Compound	Space group	Method	Result
Ba2CaCu2ZnO6	P4/mmm	r2SCAN	mean local plus induced spin moment per Cu atom 0.58 μ_B
NdScO3 (neodymium scandium oxide)	Pnma	HSE06	E_form -3.6 eV/atom
intermetallic Sc4Pd2AuZn	R-3m	r2SCAN	shear modulus 37.3 GPa; E 100 GPa; Poisson ratio (ν) 0.35; density ρ 7.38 g cm⁻³; B 108 GPa; universal anisotropy factor AU 0.29
PbB2ZrS3O3	P1	PBEsol	static dielectric constant 19
Rb3GdSc2O6 (rubidium gadolinium scandium oxide)	P63/mcm	an estimate of Ce³⁺'s light (PBEsol ΔSCF and a learned potential's force constants, scaled to measurement)	est. Ce(III) 5d-to-4f transition energy in emission 1.87 eV
BaMgBiI	R-3m	r2SCAN+rVV10	energy above the ground-state hull 46 meV/atom; E_coh per atom 3.25 eV/atom; density ρ 5.19 g cm⁻³; formation energy E_f calculated with spin–orbit coupling (SOC) -1.213 eV/atom
KPaSe4	Cmme	r2SCAN+rVV10	energy above the ground-state hull 22 meV/atom; E_coh per atom 4.40 eV/atom; density ρ 5.79 g cm⁻³; formation energy E_f calculated with spin–orbit coupling (SOC) -1.308 eV/atom
wurtzite lanthanum mononitride	-	HSE06	calculated Eg (direct) 2.43 eV; calculated E_gap with SO coupling 2.14 eV